DFT results

When Zr2AgTeO8 (space group C2/m) is calculated with r²SCAN, the EFG Vzz (Te) is -6.31 ×10²¹ V/m² and the Te quadrupolar asymmetry parameter ηQ is 0.67.

We ran r²SCAN on IrInPdO6 (space group P-31c) and found that its K/μ is 2.58, its longitudinal speed of sound is 5.72 km s⁻¹, its shear wave velocity is 2.89 km s⁻¹, its mean sound velocity vm is 3.24 km s⁻¹, its Debye temperature θD is 427 K and its κ_min is 1.3 W/m·K.

When VYO4 (space group P4/nbm) is calculated with r²SCAN, the EFG Vzz (O) is -4.00 ×10²¹ V/m², the O quadrupolar asymmetry parameter ηQ is 0.68, the magnitude of e²qQ/h at the O site is 2.48 MHz and the highest O NQR frequency is 0.691 MHz.

We ran HSE on AlInTiSc (space group I4/mmm) and found that its mean atomic volume is 19.5 Å3/atom.

When Sc3RuPt2 (space group P-3m1) is calculated with r²SCAN, the ratio of absorption cross-section to particle volume for a small sphere suspended in water at wavelengths of 400 to 700 nm is 21 μm²/μm³ and the ratio of absorption cross-section to particle volume for a small sphere suspended in water at wavelengths of 700 to 1350 nm is 6.6 μm²/μm³.

When GaInYSc (space group P4mm) is calculated with WC+SOC, the N(E) within ~0.2 eV of EF is 0.562 states/eV per atom and the average electron speed at the Fermi level is 3.756 10⁵ m/s.

When Pb4As2S6ICl (space group Pmn21) is calculated with r2SCAN+rVV10, the energy above the convex hull is 1 meV/atom, the atomization energy per atom is 3.44 eV atom⁻¹, the mass density is 6.08 g cm⁻³ and the heat of formation with spin-orbit effects included is -0.532 eV atom⁻¹. In experiments on Pb4As2S6ICl (mutnovskite, Pnma), the density is 6.177 g/cm³ (calculated from X-ray cell).

We ran r²SCAN on Ta2Ca2O7 (space group C2/m) (T = 300 K) and found that its wavenumber below which modes carry 50% of the heat in a polycrystal with 100 nm grains is 59 cm⁻¹ and its wavenumber below which modes carry 90% of the heat in a polycrystal with 100 nm grains is 261 cm⁻¹.

We ran r²SCAN on Ru2HgTlO8 (space group C2/m) and found that its energy above the convex hull is 133 meV/atom, its atomization energy per atom is 3.90 eV atom⁻¹, its mass density is 6.40 g cm⁻³ and its heat of formation with spin-orbit effects included is -0.721 eV atom⁻¹.

We ran r2SCAN+rVV10 on glassy Y2O3-doped Al2O3 (21 mol% Y2O3) (remark: a learned potential made the glass; this method failed its lab check; its conductivities tend to be low) and found that its thermal conductivity at 100 K from Allen-Feldman theory is 0.500 W/m·K, its thermal conductivity at 150 K from Allen-Feldman theory is 0.761 W/m·K, its thermal conductivity at 200 K from Allen-Feldman theory is 0.959 W/m·K, its thermal conductivity at 250 K from Allen-Feldman theory is 1.10 W/m·K, its thermal conductivity at 400 K from Allen-Feldman theory is 1.35 W/m·K and its thermal conductivity at 500 K from Allen-Feldman theory is 1.43 W/m·K.

We ran r²SCAN on CaGe2Bi2 (space group R-3m) and found that its mean atomic volume is 28.6 Å3/atom.

When electrons as charge carriers in AgRb2PS4 (space group P-1) is calculated with r2SCAN+SOC, the peak τ-scaled power factor σS²/τ at room temperature is 11 ×10¹⁰ W/(m K² s), the peak τ-scaled power factor σS²/τ at 600 K is 21 ×10¹⁰ W/(m K² s) and the peak τ-scaled power factor σS²/τ at 900 K is 29 ×10¹⁰ W/(m K² s).

We ran r²SCAN on a neutral vacant oxygen site in NbO2 (space group P21/c) (Wyckoff 4e, x = 0.12, y = 0.73, z = 0.4, oxygen-rich growth conditions) and found that its formation energy E_f is 6.20 eV.

When B1 LiH is calculated with r2SCAN+rVV10, the magnetic moment per atom is 0.00 μB per atom.

When LaZnAsO (space group R-3m) is calculated with HSE, the theoretical Eg^dir is 1.69 eV, the theoretical Eg^SOC is 1.59 eV, the mass density is 6.28 g cm⁻³ and the signed distance to the hull of all other phases (positive above) is 26 meV/atom. When LaZnAsO (tetragonal ZrCuSiAs-type, P4/nmm) is measured, the band gap is 1.5 eV (quoted from earlier work).

We ran r²SCAN on AcNaOCl2 (space group P4/nmm) and found that its energy above the convex hull is 36 meV/atom, its atomization energy per atom is 4.92 eV atom⁻¹, its mass density is 4.91 g cm⁻³ and its heat of formation with spin-orbit effects included is -2.911 eV atom⁻¹.